First-principles data

| formula | space group | theory | result | observed |
|---|---|---|---|---|
| ReB2-type RuB2 | P63/mmc | r2SCAN | G 191 GPa; modulus of elasticity 476 GPa | RuB2 (Pmmn): Young's modulus 366 GPa (polycrystal, nanoindentation) |
| CaMgGeO4 olivine | - | r2SCAN+rVV10 | G 55 GPa; modulus of elasticity 141 GPa | - |
| Ba2Sr2CuAsS3 | P6_3/mmc, hexagonal | r2SCAN | G 33 GPa; modulus of elasticity 81 GPa | - |
| lithium scandium iodide LiSc3I8 | R-3m, rhombohedral | r2SCAN+rVV10 | G 10.3 GPa; modulus of elasticity 26.0 GPa; lateral contraction ratio ν 0.26; mass density 4.70 g cm⁻³; bulk modulus (K) 17.0 GPa; universal elastic anisotropy index 1.6 | - |
| V3BO | Cmcm, orthorhombic | r2SCAN | G 154 GPa; modulus of elasticity 386 GPa | - |
| C6H15Cl3N3Sc | P2_1/m, monoclinic | r2SCAN+rVV10 | G 4.1 GPa; modulus of elasticity 10.7 GPa; lateral contraction ratio ν 0.32; mass density 1.52 g cm⁻³; bulk modulus (K) 9.8 GPa; universal elastic anisotropy index 6.0 | - |
| lithium lead chloride LiPbCl3 | R3c, rhombohedral | r2SCAN | G 10 GPa; modulus of elasticity 26 GPa | - |
| sodium manganese rhodium sulfide Na2MnRh2S6 | C2/m, monoclinic | r2SCAN | G 30.0 GPa; modulus of elasticity 76.0 GPa; lateral contraction ratio ν 0.27; mass density 3.96 g cm⁻³; bulk modulus (K) 49.0 GPa; universal elastic anisotropy index 1.8 | - |